Computed values

[PBEsol] HgZn2S3 (I-4m2): B0 = 72 GPa
[r²SCAN] Ca2TiReO6 (P21/m): D_calc = 5.96 g/cm^3, crystal binding energy relative to isolated atoms = 6.23 eV per atom
[MACE-MPA-0 (machine-learned potential)] ZrNbC2 (P-3m1): minimum optical phonon frequency ω_min at the Γ point (imaginary modes negative) = -85.13 cm-1
[r2SCAN+rVV10] Ga4GeS4 (Cc): D_calc = 3.99 g/cm^3, ΔE vs. competing phases = 30 meV/atom, crystal binding energy relative to isolated atoms = 3.82 eV per atom
[HSE06] LiBi2OsO6 (R3): calculated Eg (direct) = 2.27 eV, D_calc = 9.13 g/cm^3
[MACE-MPA-0+D3(BJ) (machine-learned potential)] rock-salt calcium sulphide (Fm-3m), +1% strain applied along the [001] axis: E(ε) − E(0) = 0.906 meV/atom, axial stress under uniaxial loading (tensile positive) = 1.261 GPa
[PBEsol+DMFT at 600 K with a fixed double counting] LuMgCo4 (F-43m), double counting: fixed, kelvin: 600: percentage of magnetic-ion-derived states at the poorer edge of the DMFT gap Eg, reported as 0 if Eg is zero or set by a wide band = 0.0 %, site-averaged persistent magnetic moment μ_Co in DMFT = 0.5 μ_B
[r²SCAN] Li2LaIn (Fm-3m): ρph(300 K) along the best-conducting direction (r2SCAN) = 80.14 μΩ cm, resistivity ratio of the least conductive to the most conductive direction at the r2SCAN level = 1, phonon-limited resistivity at 77 K from the Ziman formula (r2SCAN) = 16.34 μΩ cm, r2SCAN phonon-limited TCR at room temperature = 0.35 % per K, Drude momentum relaxation time at room temperature calculated with r²SCAN = 15.2 fs, r2SCAN plasma frequency = 2.01 eV
[r²SCAN] C15 NaAu2: cell volume per atom = 20.1 Å³/atom [experimental value: volume 20.16 Å³/atom (diffraction)]
[PBE] V3Mn3SnPb (P-6m2), 1 + 1 superlattice: magnetic moment = 0.33 Bohr magnetons per atom
[r²SCAN] LaAuGe (P63mc), under an applied pressure of 1.5 GPa: cell volume per atom = 23.5 Å³/atom [experimental value: LaAuGe (P63mc) at ambient pressure: volume 23.45 Å³/atom (diffraction)]
[r2SCAN+rVV10] NaBeAs (P63/mmc): cell volume per atom = 18.4 Å³/atom [experimental value: volume 18.85 Å³/atom (diffraction)]
[r²SCAN] K2ZnSiO4 (I-4): E_f = -2.34 eV per atom
[PBEsol+D3(BJ)] KAlSi (F-43m): electron effective mass = 0.05 m_0
[r2SCAN+rVV10] PbFCl-type calcium bromide fluoride: exfoliation energy per unit area = 16.5 meV/Å^2
[PBEsol+DMFT at 600 K with a fixed double counting, paramagnetic] MgCoNi (Imma), double counting: fixed, kelvin: 600: Eg (DMFT, paramagnetic) = 0.0 eV, m*/m_band (DMFT) = 2.0, max. local √⟨m_z²⟩ (DMFT) = 1.51 μ_B